Computed values

crystal, symmetry, case, experiment, functional, remark, result
GaBP2, "P-4m2, tetragonal", -, -, GGA-PBEsol, -, lowest optical phonon at the zone centre (negative if imaginary) 161.0 cm⁻¹
Ba4SiAs4, "P-43n, cubic", -, -, r2SCAN+rVV10, -, vibrational free energy (50 K) 22 meV/atom; vibrational free energy (100 K) 16 meV/atom; vibrational free energy (200 K) -11 meV/atom; vibrational free energy (298 K) -49 meV/atom; vibrational free energy (600 K) -211 meV/atom; vibrational free energy (1000 K) -484 meV/atom
magnesium molybdenum oxide MgMoO4, "I41/amd, tetragonal", -, "MgMoO4 (C2/m): refractive index = 1.82 (powder, at 589 nm, least principal value, grain immersion in white light)", HSE06+BSE, -, binding energy of the lowest direct exciton 1.858 eV; energy of the lowest bright exciton 3.688 eV; refractive index at 589 nm with excitons 1.982
Na3As-type K3Sb, -, -, -, "AMSET without the carriers' screening of phonons (r2SCAN's bands fitted to HSE06's, with spin-orbit coupling)", -, mobility of electrons at 600 K by AMSET 45 cm²/(V s); peak power factor with electrons at 600 K by AMSET 2.5 μW/(cm K²); Seebeck coefficient with 10¹⁹ electrons per cm³ at 600 K by AMSET -188 μV/K; peak figure of merit with electrons at 600 K for an assumed lattice 0.13; mobility of electrons at 600 K by AMSET along the second-best axis 40 cm²/(V s); rate at which polar phonons scatter electrons in the pure crystal at 600 K 191.3 per ps
gallium aluminum antimonide Ga2AlSb3, "I-4m2, tetragonal", -, -, r2SCAN+rVV10, -, electron mass (in the ab plane) 0.10 m_e; electron mass (along c) 0.12 m_e
vanadium phosphide V2P, "Pnma, orthorhombic", -, -, r²SCAN, -, formation energy -0.87 eV per atom
Ta2PtGe2, C2/m, -, -, r²SCAN, -, volume 16.5 Å³ per atom
Rb2Li3Cl5, Immm, -, -, HSE, -, calculated least direct gap 6.09 eV; calculated band gap with spin-orbit coupling 6.05 eV
C20H42S2, P-1, -, -, r2SCAN+rVV10, -, field gradient Vzz (S) -24.0 ×10²¹ V/m²; field gradient's asymmetry (S) 0.65; quadrupole coupling size (S) 40.2 MHz; highest NQR line (S) 21.5 MHz
Pt3AlB, R-3c, -, -, r²SCAN, -, absorption of a small sphere in water (400 to 700 nm) 11 μm²/μm³; absorption of a small sphere in water (700 to 1350 nm) 5.7 μm²/μm³
MgPd7As2Te2, I4/mmm, -, -, r²SCAN, -, states at the Fermi level per eV per atom of its element (Pd 4d) 0.22; states at the Fermi level per eV per atom of its element (As 4s) 0.038; states at the Fermi level per eV per atom of its element (As 4p) 0.54; states at the Fermi level per eV per atom of its element (Te 5s) 0.029; states at the Fermi level per eV per atom of its element (Te 5p) 0.54
Rb6H2I3Br, C2/m, -, -, r2SCAN+rVV10, -, quadrupole coupling size (Br) 23.9 MHz; highest NQR line (Br) 12.0 MHz
CdZnSe2, P-4m2, interstitial Cd, -, r2SCAN+rVV10 with HSE06 band edges, further charges may be stable, transition level above valence band (+1/0) 1.72 eV; transition level below conduction band (+1/0) 0.12 eV
CGe7, P3m1, -, -, PET-MAD-S 1.6 (machine-learned potential), without LO-TO splitting, highest zone-center phonon frequency 634 cm⁻¹
calcium copper oxide CaCuO2, "Cmcm, orthorhombic", -, CaCuO2 (P4/mmm): bulk modulus = 96 GPa, r²SCAN, -, shear modulus 52.5 GPa; Young's modulus 137 GPa; Poisson ratio 0.30; density 4.52 g/cm³; hydrostatic bulk modulus 101 GPa; universal anisotropy index 3.7
Hf3TaSb, C2/m, -, -, r²SCAN, -, nearest neighbours (Ta–Ta) 2.91 Å; nearest neighbours (Hf–Ta) 2.94 Å; nearest neighbours (Hf–Sb) 3.01 Å